Within HSE06, UEuO$_4$ (No. 166) is found to have a calculated smallest valence-to-conduction band separation at the same k-point of 0.76 eV.

IrHg$_2$Rb$_2$O$_6$ (No. 2) was studied in HSE06, where its calculated smallest valence-to-conduction band separation at the same k-point equals 1.95 eV.

PbTl$_3$Cs$_3$Br$_8$ (No. 166) was studied in r2SCAN+rVV10, where its calculated smallest valence-to-conduction band separation at the same k-point equals 3.52 eV and its calculated E$_{gap}$ with SO coupling equals 3.10 eV.

Within r2SCAN+rVV10, ThAuCsTe$_3$ (No. 63) is found to have a calculated smallest valence-to-conduction band separation at the same k-point of 1.33 eV and a calculated E$_{gap}$ with SO coupling of 1.23 eV.

NbVS4 (Pm) was studied in HSE06, where its calculated smallest valence-to-conduction band separation at the same k-point equals 1.04 eV.

Within r2SCAN+rVV10, Rb$_6$I$_5$Br (No. 12) is found to have a calculated smallest valence-to-conduction band separation at the same k-point of 4.41 eV and a calculated E$_{gap}$ with SO coupling of 4.11 eV.

As measured, Ba2YNbO6 (Fm-3m) has a band gap of 3.8 eV (powder, diffuse reflectance). Ba$_2$YNbO$_6$ (BYNO) (No. 225) was studied in HSE06, where its calculated smallest valence-to-conduction band separation at the same k-point equals 4.50 eV and its calculated E$_{gap}$ with SO coupling equals 4.48 eV.

YSb$_3$Se$_6$ (No. 11) was studied in HSE06, where its calculated smallest valence-to-conduction band separation at the same k-point equals 1.29 eV.

Within HSE06, AgBa$_2$P$_2$ (No. 12) is found to have a calculated smallest valence-to-conduction band separation at the same k-point of 0.44 eV, a calculated E$_{gap}$ with SO coupling of 0.45 eV and a calculated direct band gap with SOC of 0.45 eV.

Within HSE06, strontiohurlbutite (SrBe$_2$P$_2$O$_8$) is found to have a calculated smallest valence-to-conduction band separation at the same k-point of 7.73 eV and a calculated E$_{gap}$ with SO coupling of 7.73 eV.

Lu$_2$O$_4$ (No. 12) was studied in HSE06, where its calculated smallest valence-to-conduction band separation at the same k-point equals 5.96 eV and its calculated E$_{gap}$ with SO coupling equals 5.87 eV.

In the lab, ZnTa2O6 (Pbcn) shows a band gap of 4.36 eV. ZnTa$_2$O$_6$ (zinc tantalate) (No. 136) was studied in revPBE+D3, where its calculated smallest valence-to-conduction band separation at the same k-point equals 2.96 eV.